Q: What does r²SCAN give for MgCu2Zn6 (Immm)?
A: The Cu 3d projected DOS at the Fermi level (states/eV per Cu atom) is 0.072 and the Zn 3d projected DOS at the Fermi level (states/eV per Zn atom) is 0.005.

Task: estimate the r²SCAN result for trigonal CaMg2AsP (P3m1, no. 156).
Answer: Kurtz–Perry effective second-harmonic generation coefficient dKP 4.10 pm/V, maximum second-order NLO coefficient d for co-polarized fundamental and SH waves 7.30 pm/V and Miller coefficient 0.016 pm/V

Task: estimate the rMS-RPBEl result for hexagonal Zr6RuTe2 (P-62m, no. 189).
Answer: N(E) within ~0.4 eV of EF 0.777 states/eV per atom

Experimentally, C10H10Cl2N2 (C2/c) has a volume of 10.36 Å³/atom (90 K, diffraction).
Task: estimate the r2SCAN+rVV10 result for monoclinic C10H10Cl2N2 (C2/c, no. 15).
Answer: cell volume per atom 10.1 A^3/atom

Task: estimate the r²SCAN result for trigonal YZr5N6 (P-3m1, no. 164).
Answer: magnetic moment per atom 0.00 μ_B/atom

Q: What does r²SCAN give for hexagonal La3RhPd2Sn3 (P-62m, no. 189)?
A: The Im ε_inter at ħω = 3 eV is 14 and the Im ε_inter at ħω = 5 eV is 8.4.

Q: What does r2SCAN with HSE06 band edges give for a Lu self-interstitial in orthorhombic lutetium molybdate (Δμ at the growth limit of lowest defect ΔHf)?
A: The formation energy at the VBM for charge state +3 is -7.52 eV, the formation energy at the VBM for charge state +2 is -4.18 eV, the formation energy at the VBM for charge state +1 is 0.04 eV and the formation energy at the VBM for charge state 0 is 4.80 eV.

Q: What does HSE06 give for tetragonal Cs2SrSnO4 (I-4, no. 82)?
A: The calculated band gap Eg is 4.25 eV.

Q: What does r²SCAN give for hexagonal disodium oxide (P63/mmc, no. 194)?
A: The relative total energy (R-3m phase taken as zero) is 82.10 meV per atom.

Task: estimate the r²SCAN result for monoclinic CuGe2As3 (Cc, no. 9).
Answer: cell volume per atom 22.0 A^3/atom

In experiments on KF (Fm-3m), the refractive index is 1.35 (cubic, at 589 nm).
Q: What does r2SCAN+D3 give for rocksalt potassium fluoride (remark: of the electrons alone, at long wavelengths)?
A: The n is 1.40 and the birefringence Δn is 0.000.

Q: What does r2SCAN+rVV10 give for La3NTe (Pnma)?
A: The magnetic moment per atom is 0.00 μ_B/atom.